First-principles data

HfNi5 (F-43m, no. 216) was studied in PET-OMat-S (machine-learned potential), where its incompressibility equals 193 GPa.
Within DFT-PBEsol, GaTi15O32 (P-4m2, no. 115) is found to have an incompressibility of 186 GPa.
Within DFT-r2SCAN, Pd13Ga5 (C2/m, no. 12) is found to have an incompressibility of 169 GPa.
Within DFT-r2SCAN, KSr2ScSi2O8 (P-3m1, no. 164) is found to have an incompressibility of 101 GPa.
Within DFT-r2SCAN, Pr3ReO8 (P2_1/c, no. 14) is found to have an incompressibility of 140 GPa.
Within r2SCAN+U, Ba3Mn2TaO9 (C2/m, no. 12) is found to have an incompressibility of 155 GPa.
Within DFT-r2SCAN, antiperovskite Mn3HgN (Pm-3m) is found to have an incompressibility of 109 GPa.
Measurements on SnSe (Pnma) find a bulk modulus of 31 GPa (isothermal). Within DFT-r2SCAN, NaCl-type SnSe is found to have an incompressibility of 55 GPa.
CdZn6Te7 (R3m, no. 160) was studied in DFT-PBEsol, where its incompressibility equals 49 GPa.
Within DFT-PBEsol, La3Al15Zr5O37 (Cc, no. 9) (remark: doubtful: the cell isn't fully relaxed) is found to have an incompressibility of 132 GPa.
BaRhAl4 (Pmma, no. 51) was studied in DFT-r2SCAN, where its incompressibility equals 58 GPa.
Within DFT-r2SCAN, Ti3Zn3O (Fd-3m) is found to have an incompressibility of 148 GPa.